{"formula": "tetragonal TiW7", "sg": "P4/mmm, tetragonal", "xc": "DFT (r2SCAN)", "phonon cutoff frequency [cm⁻¹]": 311, "DOS-weighted average phonon frequency ω_av [cm⁻¹]": 178, "Debye temperature from the mean phonon frequency [K]": 342, "largest phonon DOS gap [cm⁻¹]": 66, "zero-point energy [meV/atom]": 33.1, "isochoric specific heat capacity (298 K) [J/(g K)]": 0.140}
{"formula": "perovskite rubidium trifluoromanganate", "experiment": "Debye temperature = 386 K (single crystal, from elastic constants, from single-crystal elastic constants)", "xc": "r2SCAN+U", "phonon cutoff frequency [cm⁻¹]": 487, "highest LO phonon frequency at Γ [cm⁻¹]": 460, "DOS-weighted average phonon frequency ω_av [cm⁻¹]": 197, "Debye temperature from the mean phonon frequency [K]": 378, "largest phonon DOS gap [cm⁻¹]": 33, "zero-point energy [meV/atom]": 36.6}
{"formula": "monoclinic CuAlSeS", "sg": "Cc, monoclinic", "xc": "DFT (r2SCAN)", "phonon cutoff frequency [cm⁻¹]": 473, "highest LO phonon frequency at Γ [cm⁻¹]": 473, "DOS-weighted average phonon frequency ω_av [cm⁻¹]": 219, "Debye temperature from the mean phonon frequency [K]": 420, "largest phonon DOS gap [cm⁻¹]": 51, "zero-point energy [meV/atom]": 40.7}
{"formula": "triclinic Ag2(O2)F3", "sg": "P-1, triclinic", "xc": "DFT (r2SCAN)", "remark": "has imaginary modes; may be too low, without LO-TO splitting", "phonon cutoff frequency [cm⁻¹]": 1436}
{"formula": "ZrVO4", "sg": "C2/m", "xc": "r2SCAN+U", "phonon cutoff frequency [cm⁻¹]": 1000, "highest LO phonon frequency at Γ [cm⁻¹]": 1000, "DOS-weighted average phonon frequency ω_av [cm⁻¹]": 381, "Debye temperature from the mean phonon frequency [K]": 730, "largest phonon DOS gap [cm⁻¹]": 79, "zero-point energy [meV/atom]": 70.8}
{"formula": "hexagonal InMo3Te3", "sg": "P6_3/m, hexagonal", "xc": "r2SCAN+rVV10", "remark": "may be too low, without LO-TO splitting", "phonon cutoff frequency [cm⁻¹]": 287}
{"formula": "monoclinic Mg2Cd2TeSe3", "sg": "C2, monoclinic", "xc": "r2SCAN+rVV10", "phonon cutoff frequency [cm⁻¹]": 313, "highest LO phonon frequency at Γ [cm⁻¹]": 313, "DOS-weighted average phonon frequency ω_av [cm⁻¹]": 151, "Debye temperature from the mean phonon frequency [K]": 290, "largest phonon DOS gap [cm⁻¹]": 64, "zero-point energy [meV/atom]": 28.1}
{"formula": "orthorhombic Cs2Zn3S4", "sg": "Ibam, orthorhombic", "xc": "r2SCAN+rVV10", "phonon cutoff frequency [cm⁻¹]": 336, "DOS-weighted average phonon frequency ω_av [cm⁻¹]": 165, "Debye temperature from the mean phonon frequency [K]": 317, "largest phonon DOS gap [cm⁻¹]": 26, "zero-point energy [meV/atom]": 30.7, "isochoric specific heat capacity (298 K) [J/(g K)]": 0.355}
{"formula": "monoclinic TlBSe3", "sg": "Cc, monoclinic", "xc": "DFT (r2SCAN)", "phonon cutoff frequency [cm⁻¹]": 660, "DOS-weighted average phonon frequency ω_av [cm⁻¹]": 209, "Debye temperature from the mean phonon frequency [K]": 401, "largest phonon DOS gap [cm⁻¹]": 267, "zero-point energy [meV/atom]": 38.9, "isochoric specific heat capacity (298 K) [J/(g K)]": 0.242}
{"formula": "tetragonal Ga4SnSb2Te", "sg": "I-42m, tetragonal", "xc": "r2SCAN+rVV10", "phonon cutoff frequency [cm⁻¹]": 244, "highest LO phonon frequency at Γ [cm⁻¹]": 244, "DOS-weighted average phonon frequency ω_av [cm⁻¹]": 141, "Debye temperature from the mean phonon frequency [K]": 270, "largest phonon DOS gap [cm⁻¹]": 15, "zero-point energy [meV/atom]": 26.2}
{"formula": "MnSc2TeO8", "sg": "Cmmm", "xc": "r2SCAN+U", "phonon cutoff frequency [cm⁻¹]": 836, "highest LO phonon frequency at Γ [cm⁻¹]": 826, "DOS-weighted average phonon frequency ω_av [cm⁻¹]": 401, "Debye temperature from the mean phonon frequency [K]": 769, "largest phonon DOS gap [cm⁻¹]": 0, "zero-point energy [meV/atom]": 74.5}
{"formula": "orthorhombic Ag3SF6", "sg": "Cmc2_1, orthorhombic", "xc": "r2SCAN+rVV10", "remark": "may be too low, without LO-TO splitting", "phonon cutoff frequency [cm⁻¹]": 832}
{"formula": "monoclinic Cs2Cu3TiF12", "sg": "P2_1/c, monoclinic", "xc": "DFT (r2SCAN)", "phonon cutoff frequency [cm⁻¹]": 630, "highest LO phonon frequency at Γ [cm⁻¹]": 630, "DOS-weighted average phonon frequency ω_av [cm⁻¹]": 249, "Debye temperature from the mean phonon frequency [K]": 478, "largest phonon DOS gap [cm⁻¹]": 0, "zero-point energy [meV/atom]": 46.3}
{"formula": "Na2Mo2O7", "sg": "Cmce", "xc": "DFT (r2SCAN)", "phonon cutoff frequency [cm⁻¹]": 979, "highest LO phonon frequency at Γ [cm⁻¹]": 978, "DOS-weighted average phonon frequency ω_av [cm⁻¹]": 362, "Debye temperature from the mean phonon frequency [K]": 694, "largest phonon DOS gap [cm⁻¹]": 37, "zero-point energy [meV/atom]": 67.3}
{"formula": "cubic Ba2PdZrO6", "sg": "Fm-3m, cubic", "xc": "DFT (r2SCAN)", "phonon cutoff frequency [cm⁻¹]": 758, "DOS-weighted average phonon frequency ω_av [cm⁻¹]": 307, "Debye temperature from the mean phonon frequency [K]": 590, "largest phonon DOS gap [cm⁻¹]": 102, "zero-point energy [meV/atom]": 57.2, "isochoric specific heat capacity (298 K) [J/(g K)]": 0.357}
{"formula": "Cs2MnSnTe4", "sg": "Fddd", "xc": "r2SCAN+rVV10", "phonon cutoff frequency [cm⁻¹]": 213, "DOS-weighted average phonon frequency ω_av [cm⁻¹]": 90, "Debye temperature from the mean phonon frequency [K]": 172, "largest phonon DOS gap [cm⁻¹]": 22, "zero-point energy [meV/atom]": 16.7, "isochoric specific heat capacity (298 K) [J/(g K)]": 0.206}